With r2SCAN+rVV10 shifted to the HSE06 gap, we obtain for orthorhombic Sr3SbP (Pnma) a computed absorption onset relative to the band gap of 0.13 eV, an absorption threshold for vertical transitions at α = 10 μm⁻¹ of 2.26 eV, a linear absorption coefficient (direct transitions, 589 nm) of 4.6 per μm and an ideal PCE at 0.5 μm absorber thickness (direct transitions only) of 25.4 %. Calculations on cubic CrF3 (Pm-3m) with r2SCAN+U yield a formation energy of -3.01 eV/atom. When CrF3 (R-3c) is measured, the formation enthalpy is -265.2 kcal/mol, or -2.875 eV/atom (298 K). With r2SCAN, we obtain for tetragonal TmPaGe2O8 (I-4m2) a volume of 12.9 Å3/atom. Calculations on orthorhombic Sr7Sn3N2 (Cmmm) with r2SCAN yield a N-site V_zz of 0.99 ×10²¹ V/m², an EFG asymmetry parameter η at the N site of 0.29, an absolute value of eQV_zz/h at the nitrogen nucleus of 0.488 MHz and a highest ν_NQR(N) of 0.401 MHz. With r2SCAN, we obtain for monoclinic Rb2Au2Sn (C2/c) a Rb-site V_zz of 6.51 ×10²¹ V/m², an EFG asymmetry parameter η at the Rb site of 0.91, an absolute value of eQV_zz/h at the rubidium nucleus of 21.0 MHz, a highest ν_NQR(Rb) of 11.9 MHz, a Sn-site V_zz of 13.4 ×10²¹ V/m² and an EFG asymmetry parameter η at the Sn site of 0.32. With r2SCAN+rVV10, we obtain for Mg3BN3(10-12) (P6_3/mmc) on La2SiO5(010) (P2_1/c) a shortest film–substrate distance of 1.98 angstrom. Calculations on trigonal Ni2Ge (P-3m1) with r2SCAN yield a volume of 11.8 Å3/atom. With PBEsol, we obtain for MoNi3 (Pmmn) a volume of 11.4 Å3/atom. Experimentally, it has a volume of 11.90 Å³/atom (diffraction). With HSE06, we obtain for cubic SrIrF6 (Fm-3m) a computed lowest direct bandgap of 2.06 eV. With r2SCAN+rVV10, we obtain for monoclinic Ba3Zn2Bi4 (C2/m) an average net Bader charge per Ba atom of 1.26 e, an average net Bader charge per Zn atom of 0.11 e and an average net Bader charge per Bi atom of -1.00 e. With r2SCAN, we obtain for orthorhombic CaNi5Sn (Pnma) a number of electrons in occupied 3d states per Ni atom of 8.9, a DOS-weighted average of E − E_F over occupied Ni 3d states of -1.86 eV, a number of electrons in occupied 5s states per Sn atom of 1.5, a DOS-weighted average of E − E_F over occupied Sn 5s states of -8.24 eV, a number of electrons in occupied 5p states per Sn atom of 3.2 and a DOS-weighted average of E − E_F over occupied Sn 5p states of -3.75 eV. With r2SCAN with HSE06 band edges, we obtain for a substitutional Mg impurity at the Cu site in wurtzite-stannite Cu2ZnSiS4 (in the growth that favours it most) a defect formation energy at mid-gap of 1.19 eV. With HSE06+D3(BJ), we obtain for a sheet of InGa2TeSe2 (Cm) (1 layer) (remark: doubtful) an E_vac − E_VBM of 5.71 eV. Calculations on the junction between AlSb and Al0.5Ga0.5As0.125Sb0.875 grown on GaSb(001) with HSE06 with spin–orbit coupling yield a conduction band offset ΔE_c (positive if lower in AlSb) of -0.146 eV, a valence band offset ΔE_v (positive if lower in Al0.5Ga0.5As0.125Sb0.875) of -0.172 eV, a computed bandgap of AlSb of 1.456 eV and a computed bandgap of Al0.5Ga0.5As0.125Sb0.875 of 1.138 eV. With r2SCAN, we obtain for tetragonal Nb3CoMo4 (P4/mmm) a lowest optical phonon frequency at Γ (imaginary shown as negative) of 65.35 cm-1. With r2SCAN, we obtain for hexagonal CaNi2Sn (P6_3/mmc) a spectral width of the hyperbolic regime of 0.44 eV and an average interband dielectric loss factor ε″ over the 800–2500 nm band of 8.7. Calculations on monoclinic Sr2P2Se6 (P2_1/c) with HSE06 yield a computed lowest direct bandgap of 3.20 eV. Calculations on RbZnSbBr6 (P312) with r2SCAN+rVV10 yield a volume of 35.1 Å3/atom. Calculations on tetragonal Ba2BiVN4 (P4mm) (at 16 GPa) with rSCAN yield a density of states within about 0.2 eV of the Fermi energy of 0.193 states/eV per atom. With HSE06+D3(BJ), we obtain for trigonal InGa3Te2S2 (P3m1) a computed minimum direct band gap of 0.685 eV and a hole effective mass (harmonic mean over directions) of 0.294 mₑ. Calculations on electrons in Ca3SiO4Br2 (P-1) with HSE06 with spin–orbit coupling yield a thermoelectric power at 600 K and a carrier density of 1e+18 cm⁻³ of -461 μV K⁻¹, a thermoelectric power at 600 K and a carrier density of 1e+19 cm⁻³ of -266 μV K⁻¹ and a thermoelectric power at 600 K and a carrier density of 1e+20 cm⁻³ of -106 μV K⁻¹. With PBEsol+DMFT, we obtain for tetragonal CsRb2RhO4 (I-4m2) (-3% uniaxial strain along [001]) a largest long-lived d-shell local moment in the paramagnetic state of 0.734 Bohr magnetons and a largest instantaneous d-shell magnetic moment of 1.544 Bohr magnetons. With LDA, we obtain for hexagonal TiS (P-6m2) (+1.5% shear strain between [1-100] and [0001]) a density of states within about 0.2 eV of the Fermi energy of 0.196 states/eV per atom, a mean magnitude of the group velocity on the Fermi surface of 2.240 10⁵ m/s, a strain energy of 1.670 meV atom⁻¹ and a shear component of the stress tensor of 2.554 GPa. Calculations on Na(NH3)I (P21/m) with r2SCAN+rVV10 yield an absolute value of eQV_zz/h at the nitrogen nucleus of 3.80 MHz, a highest ν_NQR(N) of 2.87 MHz, an I-site V_zz of -6.00 ×10²¹ V/m², an EFG asymmetry parameter η at the I site of 0.06, an absolute value of eQV_zz/h at the iodine nucleus of 99.9 MHz and a highest ν_NQR(I) of 29.9 MHz. Calculations on monoclinic La8Bi3Sb3 (C2) with r2SCAN+rVV10 yield a distance between the nearest lanthanum and antimony atoms of 3.21 angstrom and a distance between the nearest lanthanum and bismuth atoms of 3.27 angstrom. Calculations on tetragonal CuGa4Al (I4/mcm) with r2SCAN yield a spectral width of the hyperbolic regime of 0.00 eV and an average interband dielectric loss factor ε″ over the 800–2500 nm band of 85. Calculations on orthorhombic La2Ni9Ge (Cmmm) with r2SCAN yield a magnetic moment per atom of 0.13 Bohr magnetons per atom. With r2SCAN, we obtain for rocksalt ZrC (+2% uniaxial strain along [111], other dimensions held) a lowest optical phonon frequency at Γ (imaginary shown as negative) of 381.2 cm-1. With r2SCAN+rVV10, we obtain for KAuO2(010) (Pmmm) on FeSe2(101) (Pnnm) a work of separation of 0.29 J m-2, a shortest film–substrate distance of 3.35 angstrom and an interface dipole potential step ΔV of -1.52 eV. Calculations on NbW2Si6 (C222) with r2SCAN yield a modulus of rigidity of 168 GPa, a Young's modulus E of 401 GPa, a Poisson's ratio (μ) of 0.19, a density of 8.47 g/cc, a bulk modulus of elasticity of 217 GPa and a universal anisotropy index A^U of 0.03. Calculations on a substitutional Br impurity at the O site in bixbyite In2O3 with r2SCAN with HSE06 band edges (remark: further charges may be stable) yield a (0/+) donor level below the conduction band of 0.03 eV. With r2SCAN, we obtain for rhombohedral Ir2B (R-3m) (no spin) a formation energy of -0.17 eV/atom.